Values from experiment

Measurements on YSb (NaCl type, Fm-3m, Z = 4) yield a conventional cell volume of 234.3 Å³.

By experiment, one obtains for Na3AsSe3 (P213, Z = 4, single crystal, single-crystal X-ray diffraction) a conventional cell volume of 710.9 Å³.

By experiment, one obtains for Sn (alpha, Fd-3m, 8 atoms per cell, 286 K) a conventional cell volume of 270.8 Å³.

By experiment, one obtains for Dy2AlGe2 (P4/mbm, Z = 2, 295 K, diffraction) a conventional cell volume of 211.4 Å³.

Measurements on TmMn6Ge6 (P6/mmm, 13 atoms per cell, diffraction) yield a conventional cell volume of 191.4 Å³.

Measurements on Tm6WO12 (R-3, hexagonal axes, Z = 3) yield a conventional cell volume of 748.8 Å³.

Measurements on CeGa8Pd3 (R-3m, hexagonal axes, Z = 9, 293 K, diffraction) yield a conventional cell volume of 1836 Å³.

Measurements on AlBO3 (R-3c, hexagonal axes, Z = 6, X-ray diffraction at ambient conditions) yield a conventional cell volume of 237.2 Å³.

Measurements on Be (A3 (hexagonal close-packed), P63/mmc, 2 atoms per cell, 298 K) yield a conventional cell volume of 16.22 Å³.

By experiment, one obtains for Li2CuO2 (Immm, Z = 2, diffraction) a conventional cell volume of 96.2 Å³.

Measurements on ZnAl2O4 (spinel, Fd-3m, 56 atoms per cell) yield a conventional cell volume of 528.9 Å³.

By experiment, one obtains for BN (hexagonal, graphite type, P63/mmc, Z = 2, 298 K) a conventional cell volume of 36.5 Å³.

By experiment, one obtains for Sn4Pt (Ccce, 20 atoms per cell, single crystal, 100 K, single-crystal X-ray diffraction) a conventional cell volume of 461 Å³.

By experiment, one obtains for SnO (P4/nmm, Z = 2, diffraction) a conventional cell volume of 69.91 Å³.

By experiment, one obtains for C5H3AgO3S (P-1, Z = 2, 293 K, diffraction) a conventional cell volume of 283.9 Å³.

By experiment, one obtains for CdSe (zinc blende, F-43m, Z = 4) a conventional cell volume of 224.4 Å³.

By experiment, one obtains for Mn2VGa (Fm-3m, Z = 4, polycrystal, X-ray diffraction) a conventional cell volume of 205.9 Å³.

Measurements on Sc2W3O12 (Pbcn, 68 atoms per cell, 50 K, diffraction) yield a conventional cell volume of 1237 Å³.

Measurements on Pd3Bi2S2 (cubic, chiral, I213, Z = 4, 300 K, powder XRD) yield a conventional cell volume of 573.9 Å³.

Measurements on LuH2 (fluorite, Fm-3m, 12 atoms per cell, 298 K) yield a conventional cell volume of 127.6 Å³.

By experiment, one obtains for YRh5 (P6/mmm, 6 atoms per cell, diffraction) a conventional cell volume of 98.29 Å³.

Measurements on Cs2KMoF6 (Fm-3m, 40 atoms per cell, powder, X-ray diffraction) yield a conventional cell volume of 781.2 Å³.

Measurements on LaSb2 (Cmce, Z = 8, powder, 300 K, X-ray diffraction) yield a conventional cell volume of 724.1 Å³.

By experiment, one obtains for EuO (NaCl type, Fm-3m, 8 atoms per cell, 298 K) a conventional cell volume of 135.8 Å³.